Q: What does r2SCAN give for the Ta-Ir compound Ta7Ir (Pm-3)?
A: The bulk modulus is 229 GPa.

Q: What does r2SCAN+rVV10 give for RuSbAs (Pmn21)?
A: The bulk modulus is 147 GPa.

Q: What does r2SCAN give for Y2O2Te (I4/mmm)?
A: The bulk modulus is 86 GPa.

Task: estimate the r2SCAN result for SnZr2C MAX phase.
Answer: bulk modulus 137 GPa

Q: What does PBEsol give for SrSn2Te3 (strontium tin telluride) (P-3m1)?
A: The bulk modulus is 43 GPa.

Q: What does PET-OMAD-S (machine-learned potential) give for ordered Nb2Ge0.5Si0.5N (P-6m2)?
A: The bulk modulus is 198 GPa.

Task: estimate the r2SCAN+U result for AgFeP2O7 (P21/c).
Answer: bulk modulus 93 GPa

Q: What does r2SCAN give for Ca2Co2Sn2C (C2/m)?
A: The bulk modulus is 72 GPa.

Task: estimate the r2SCAN result for Cu2ZnO4 (copper zinc oxide) (I41/a).
Answer: bulk modulus 146 GPa

Task: estimate the AM05, Reuss's bound, as under hydrostatic pressure result for ferroelectric NaNO2.
Answer: bulk modulus 20 GPa
When it is measured, the bulk modulus is 21.9 GPa (single crystal, X-ray diffraction in a diamond anvil cell).

Task: estimate the r2SCAN result for SiSe (Cmc21).
Answer: bulk modulus 22 GPa

Task: estimate the r2SCAN+U result for inverse spinel Fe2CuO4 (Imma).
Answer: bulk modulus 183 GPa

Task: estimate the r2SCAN result for SnGeS4 (I-4).
Answer: bulk modulus 19 GPa

Q: What does r2SCAN give for Cu3AsSe4 (I-42m)?
A: The bulk modulus is 69 GPa.

Q: What does r2SCAN give for Ca5Pd2Sb (I4/mcm)?
A: The bulk modulus is 40 GPa.

Task: estimate the r2SCAN result for the Re-Co compound Re3Co (P63/mmc).
Answer: bulk modulus 354 GPa

Q: What does SevenNet-l3i5 (machine-learned potential) give for NaAgAlF6 (sodium silver aluminum fluoride) (C2) (remark: doubtful)?
A: The bulk modulus is 37 GPa.

Task: estimate the r2SCAN result for Zr4Sb3 (zirconium antimonide) (I-43d).
Answer: bulk modulus 111 GPa

Q: What does r2SCAN give for Sc2Pt3CuSi4 (scandium platinum copper silicide) (P-4m2)?
A: The bulk modulus is 161 GPa.

Q: What does r2SCAN give for Ba2Au3Sn4Sb (barium gold tin antimonide) (P-4m2)?
A: The bulk modulus is 59 GPa.

Q: What does r2SCAN give for BaCuGa3 (Cmcm)?
A: The bulk modulus is 59 GPa.

Q: What does SevenNet-0 (machine-learned potential) give for ordered AuAlSe0.5Te1.5 (C2)?
A: The bulk modulus is 49 GPa.

Q: What does r2SCAN+U give for Fe3TiV2P6O24 (P1)?
A: The bulk modulus is 149 GPa.

Q: What does r2SCAN give for Sr3CaAu4 (Im-3m)?
A: The bulk modulus is 46 GPa.